We ran r2SCAN meta-GGA on the (010) K2AgAuS2 surface (C2/m) (6.3 Å slab) and found that its surface electron affinity is 2.3 eV.
We ran r2SCAN+rVV10 on C10H8ClN (Pca2_1) and found that its volume is 10 Å³ per atom.
When RhCu (P4/nmm) is calculated with DFT-LDA, the density of states within about 0.2 eV of the Fermi level is 0.986 states/eV per atom and the mean Fermi velocity is 2.934 10⁵ m/s.
When Ca2Cu6Ge5 (I4/mmm) is calculated with r2SCAN meta-GGA, the resistivity times mean free path along worst axis is 19.0 ×10⁻¹⁶ Ω m².
When MnPd5 (P-62m) (+2.25% shear strain between [1-100] and [11-20]) is calculated with HSE06 hybrid DFT (remark: not the ground state), the computed band gap is 0.0 eV.
We ran r2SCAN meta-GGA on SrTeF6 (P21/c) and found that its computed least direct gap is 5.73 eV.
We ran B1WC on W3S2Se2Te2 (P3m1) (ordered P3m1 structure with 4% unlike-atom pairs) (remark: doubtful: it includes the strain energy of another functional's geometry) and found that its energy relative to the P3m1 order with 0% unlike pairs is -5.016 meV/atom.
We ran r2SCAN meta-GGA on MgIn7 (Fm-3m) and found that its elastic constant (C11) is 52.1 GPa, its elastic constant (C12) is 39.7 GPa and its elastic constant (C44) is 8.3 GPa.
We ran r2SCAN meta-GGA on Sc2NiP (Amm2) and found that its elastic constant (C11) is 202 GPa, its elastic constant (C12) is 81.5 GPa, its elastic constant (C13) is 85.4 GPa, its elastic constant (C22) is 187 GPa, its elastic constant (C23) is 66.9 GPa and its elastic constant (C33) is 205 GPa.
When C19H16ClRh (C2) is calculated with r2SCAN+rVV10, the formation energy is 0.0 eV per atom.
We ran r2SCAN+rVV10 on Pb2Sb2Te5 (P-3m1) and found that its computed least direct gap is 0.54 eV and its computed band gap with spin-orbit coupling is 0.00 eV.
When Ca4GaSn3 (Pmm2) is calculated with r2SCAN meta-GGA, the magnetic moment is 0.0 μB per atom.
We ran r2SCAN meta-GGA on Na6CdCl8 (Fm-3m) and found that its electronic permittivity is 2.50, its ionic permittivity is 2.90, its refractive index is 1.58, its birefringence is 0.000, its reflectance below the gap is 0.051 and its electronic polarisability is 28.1 Å³ per formula unit.
When SrWBS5 (P-1) is calculated with r2SCAN meta-GGA, the volume is 23 Å³ per atom.
When Y3VB7 (Cmcm) is calculated with r2SCAN meta-GGA, the nearest neighbours (B–B) is 1.76 Å, the nearest neighbours (V–B) is 2.28 Å and the nearest neighbours (Y–B) is 2.63 Å.
We ran HSE06 hybrid DFT on Ge3Si6C (Cm) (-1.5% uniaxial strain along [001]) and found that its computed smallest direct gap is 0.931 eV, its energy relative to the unstrained cell is 2.817 meV/atom and its uniaxial stress, positive in tension is -3.214 GPa.
When Na2ReO3 (P63/mcm) (at 600 K) is calculated with r2SCAN meta-GGA, the frequency below which heat is carried (50%) is 46 cm-1 and the frequency below which heat is carried (90%) is 747 cm-1.
We ran r2SCAN+U on BaCoIrO6 (P312) and found that its electrons per atom (filled shells, Ba 5p) is 5.9, its band centre from the valence band top (filled shells, Ba 5p) is -11.23 eV, its electrons per atom (filled shells, Co 3d) is 7.1, its band centre from the valence band top (filled shells, Co 3d) is -2.78 eV, its electrons per atom (filled shells, Ir 5d) is 6.0 and its band centre from the valence band top (filled shells, Ir 5d) is -5.37 eV.
When C22H24CuN14O6 (P-1) is calculated with r2SCAN+rVV10, the electrons per atom (filled shells, N 2p) is 3.3, the band centre from the valence band top (filled shells, N 2p) is -4.64 eV, the electrons per atom (filled shells, H 1s) is 0.6 and the band centre from the valence band top (filled shells, H 1s) is -6.08 eV.
We ran r2SCAN+rVV10 on Na3Y2USe6 (C2/m) and found that its energy above hull is 6 meV/atom, its cohesive energy is 4.70 eV/atom, its density is 5.15 g/cm³ and its formation energy with spin-orbit coupling is -1.833 eV/atom.
When SrVF6 (P-1) is calculated with HSE06 hybrid DFT, the computed least direct gap is 3.37 eV.
When Tm2FeC4 (Ibam) is calculated with r2SCAN meta-GGA, the mean Bader basin volume (Tm) is 13.4 Å³, the mean Bader basin volume (Fe) is 11.0 Å³ and the mean Bader basin volume (C) is 12.0 Å³.
We ran HSE06+D3 on C6H10Br2N2Pt (P2_1/c) (pressure: 4 GPa) and found that its density is 3.798 g/cm³, its mean distance to the nearest neighbour is 1.260 Å, its shortest distance from Br to its first shell of neighbours is 2.274 Å, its longest distance from Br to its first shell of neighbours is 2.429 Å and its change in volume is -19.20 %.
We ran r2SCAN meta-GGA on Ba3Ir2Si4 (C2/m) and found that its computed band gap is 0.0 eV.
We ran r2SCAN meta-GGA on Ba12SrAu6 (Im-3) and found that its net spin moment (with spin-orbit coupling) is 0.63 μB per formula unit.
We ran r2SCAN+SOC on Ag2PtI6 (P-31m) and found that its r2SCAN gap with the coupling is 0.51 eV.
We ran r2SCAN meta-GGA on TiV6Sn6 (P6/mmm) and found that its formation energy is -0.2 eV per atom.
When sodium thiocarbonate (Na2CS3) (C2/c) is calculated with r2SCAN meta-GGA, the computed band gap is 1.5 eV.
We ran HSE06 hybrid DFT on Br_O (site 3 of 3) in Ba5Ta4O15 (P-3m1) (1 in every 15 substituted) and found that its computed widest gap near the Fermi level is 3.974 eV and its computed gap between filled and empty levels is 0.000 eV. Experiment gives undoped Ba5Ta4O15 (P-3m1) a band gap of 3.98 eV (powder, UV-vis diffuse reflectance).
When the (110) surface of B2 ScAg (Pm-3m) (7.2 Å film) is calculated with r2SCAN meta-GGA, the density of states within about 0.2 eV of the Fermi level is 1.024 states/eV per atom.
We ran r2SCAN+rVV10 on C15H15ClN4O4 (P-1) and found that its energy above hull is 364 meV/atom, its cohesive energy is 4.82 eV/atom and its density is 1.58 g/cm³.
We ran r2SCAN meta-GGA on NbPd4Cu (C2/m) and found that its bulk modulus is 190 GPa.